First-principles data

r2SCAN meta-GGA predicts that TaCrP (P4/nmm) has a formation energy per atom of -0.62 eV per atom.

WC gives Mg2In2O5 (P63/mmc) (remark: doubtful: it includes the strain energy of another functional's geometry) a formation energy per atom of -2.03 eV per atom.

r2SCAN meta-GGA predicts that Ba6PtAg3 (P21/c) has a formation energy per atom of -0.34 eV per atom.

r2SCAN meta-GGA gives Sr4AuAg3 (Pmm2) a formation energy per atom of -0.43 eV per atom.

HSE06 hybrid DFT predicts that ZrSiPo (P4/nmm) has a formation energy per atom of -0.75 eV per atom.

r2SCAN meta-GGA gives Fe2Ni2Pd2Pt (C2/m) a formation energy per atom of -0.13 eV per atom.

r2SCAN meta-GGA gives GdThPd2 (Amm2) a formation energy per atom of -0.82 eV per atom.

r2SCAN meta-GGA gives FeNiAl2 (P4/mmm) a formation energy per atom of -0.43 eV per atom. In the lab, AlFe0.5Ni0.5 (alloy, Pm-3m) shows a formation enthalpy of -89 kJ/mol (high-temperature direct synthesis calorimetry).

r²SCAN+rVV10 gives CsRbO6 (I4/mcm) a formation energy per atom of -0.71 eV per atom.

r2SCAN meta-GGA gives MgPt7 (Fm-3m) a formation energy per atom of -0.35 eV per atom. When it is measured, the formation enthalpy is -211.2 kJ/mol, or -0.2736 eV/atom (powder, 298 K, solution calorimetry in liquid tin).

r2SCAN meta-GGA predicts that TiTaRe2 (Pmmm) has a formation energy per atom of -0.32 eV per atom.

r2SCAN meta-GGA gives Nb2Co7 (Fmmm) a formation energy per atom of -0.05 eV per atom.

r²SCAN+rVV10+SOC gives InGaNSb (Pmn21) (remark: doubtful: it includes the strain energy of another functional's geometry) a formation energy per atom of -0.15 eV per atom.

r2SCAN meta-GGA gives U2Rh2Ga (P4/mbm) (remark: doubtful: it includes the strain energy of another functional's geometry) a formation energy per atom of -0.57 eV per atom.

r²SCAN+U gives M-type hexaferrite LaFe12O19 a formation energy per atom of -1.85 eV per atom.

TM predicts that TiVAl (I4mm) (remark: doubtful: it includes the strain energy of another functional's geometry) has a formation energy per atom of -0.19 eV per atom.